{"compound": "BaCaMg6", "space_group": "Amm2", "method": "r²SCAN", "resistivity times mean free path along worst axis [×10⁻¹⁶ Ω m²]": 23.4}
{"compound": "Y2BiO2(001) (I4/mmm) on top of InGa3N4(010) (Cm) [wurtzite (11-20)]", "method": "r²SCAN+rVV10 with HSE06 band edges", "remark": "this method failed a lab check: a barrier's change between two metals on one substrate", "electron barrier [eV]": 0.470, "hole barrier [eV]": 1.72}
{"compound": "hcp Co", "space_group": "P63/mmc", "method": "BLYP", "longitudinal speed of sound [km/s]": 5.92, "transverse speed of sound [km/s]": 3.16, "Debye temperature [K]": 466, "measured": "longitudinal speed of sound = 5.732 km/s, transverse speed of sound = 3.04 km/s (polycrystal), Debye temperature = 443 K (calorimetric)"}
{"compound": "L21 Co2NbAl", "method": "r²SCAN", "elastic constant (C11) [GPa]": 312, "elastic constant (C12) [GPa]": 146, "elastic constant (C44) [GPa]": 135}
{"compound": "Sr3Pt2O6", "space_group": "#15", "system": "conduction electrons", "method": "HSE06 + SOC", "remark": "The electrons are so heavy that they may hop rather than move in bands, which the calculation assumes", "Seebeck coefficient at 300 K (doping 1e+18 per cm³) [μV/K]": -753, "Seebeck coefficient at 300 K (doping 1e+19 per cm³) [μV/K]": -555, "Seebeck coefficient at 300 K (doping 1e+20 per cm³) [μV/K]": -356, "Seebeck coefficient at 300 K (doping 1e+21 per cm³) [μV/K]": -158}
{"compound": "V5Mo2", "space_group": "#139", "system": "at 10 GPa", "method": "vdW-DF3-opt1", "volume [Å³ per atom]": 13.0}
{"compound": "chalcopyrite CuAlSe2", "space_group": "I-42d", "system": "Cr on Cu's site", "method": "DD-RSH-CAM", "transition level above valence band (+1/0) [eV]": 1.58, "transition level below conduction band (+1/0) [eV]": 1.46}
{"compound": "V4RhPt", "space_group": "#216", "system": "+2.4% (001) biaxial strain", "method": "PET-OMAD-S (machine-learned potential)", "volume [Å³ per atom]": 13.4}
{"compound": "SrSb", "space_group": "#71", "method": "r²SCAN", "density of states within about 0.2 eV of the Fermi level [states/eV per atom]": 0.153, "mean Fermi velocity [10⁵ m/s]": 3.065}
{"compound": "Hf4Zn3Al", "space_group": "#25", "method": "r²SCAN", "volume [Å³ per atom]": 18.3}
{"compound": "monoclinic Ga2O3", "system": "native oxygen interstitial", "method": "r²SCAN with HSE06 band edges", "unpaired electrons (charge +3)": 1, "unpaired electrons (charge +1)": 1, "unpaired electrons (charge 0)": 0.00, "unpaired electrons (charge -1)": 1, "unpaired electrons (charge -2)": 0.00}
{"compound": "InFeB2O6", "space_group": "R-3", "system": "+2% uniaxial strain along [11-20]", "method": "HSE", "remark": "not the ground state", "lattice constant a [Å]": 4.731, "lattice constant c [Å]": 14.94, "density [g/cm³]": 4.897, "mean distance to the nearest neighbour [Å]": 1.520, "shortest distance from B to its first shell of neighbours [Å]": 1.374, "longest distance from B to its first shell of neighbours [Å]": 1.379}
{"compound": "reidite (ZrSiO4)", "space_group": "I41/a", "system": "Sn substituting for Zr, 1 in 8", "method": "SCAN+rVV10", "remark": "doubtful: it includes the strain energy of another functional's geometry", "substitution energy [eV]": 6.82}
{"compound": "Hg4CdSe4Te", "space_group": "#44", "method": "LDA", "remark": "doubtful: it includes the strain energy of another functional's geometry", "formation energy [eV per atom]": -0.20}
{"compound": "InGa4PAs4", "space_group": "#44", "method": "r²SCAN", "lattice constant a [Å]": 4.033, "lattice constant b [Å]": 4.033, "lattice constant c [Å]": 28.64, "density [g/cm³]": 5.164, "mean distance to the nearest neighbour [Å]": 2.454, "shortest distance between two atoms [Å]": 2.404}
{"compound": "InAlSb2", "space_group": "P-4m2", "system": "+1.6% biaxial strain in the (001) plane", "method": "HSE", "lowest optical phonon at the zone centre (negative if imaginary) [cm⁻¹]": 42.53}
{"compound": "RbCe2S6", "space_group": "#71", "method": "r²SCAN+rVV10", "site moments (Ce) [μB]": 0.54}
{"compound": "Mg3Al2Si3O12", "space_group": "Ia-3d", "system": "O vacancy", "method": "r²SCAN with HSE06 band edges", "remark": "further charges may be stable", "zero phonon line (hole capture at charge 0) [eV]": 3.65, "relaxation energy (hole capture at charge 0) [eV]": 1.84, "mean phonon energy (hole capture at charge 0) [meV]": 70, "lower bound on the Huang Rhys factor (hole capture at charge 0)": 26.2, "classical barrier to nonradiative capture (hole capture at charge 0) [eV]": 0.44, "emission peak if radiative (hole capture at charge 0) [eV]": 1.81}
{"compound": "GaAl(PO4)2", "space_group": "#5", "method": "r²SCAN", "distance to the next valence band [eV]": 0.11}
{"compound": "MgSb4Te7", "space_group": "P-3m1", "method": "r²SCAN+rVV10", "nearest neighbours (Mg–Te) [Å]": 2.97, "nearest neighbours (Sb–Te) [Å]": 2.98}
{"compound": "LaAcBiN", "space_group": "P4/nmm", "method": "r²SCAN+rVV10", "electron mass (in the ab plane) [m_e]": 0.19, "electron mass (along c) [m_e]": 6.2}
{"compound": "CsNd2CuSe4", "space_group": "Cmcm", "method": "r²SCAN+rVV10", "remark": "4f levels left out", "theoretical band gap [eV]": 0.95}
{"compound": "Y3ScZn4", "space_group": "#166", "method": "r²SCAN", "resistivity times mean free path along worst axis [×10⁻¹⁶ Ω m²]": 13.6}
{"compound": "Zr3NiN", "space_group": "#63", "method": "r²SCAN", "electron phonon coupling lambda": 0.32, "three lowest branches share of lambda [%]": 20, "superconducting temperature [K]": 0.00, "superconducting temperature anisotropic [K]": 0.00, "Sommerfeld coefficient with phonon enhancement [mJ/(K² mol of formula units)]": 7.1, "states of both spins at Fermi level [per eV per atom]": 0.45}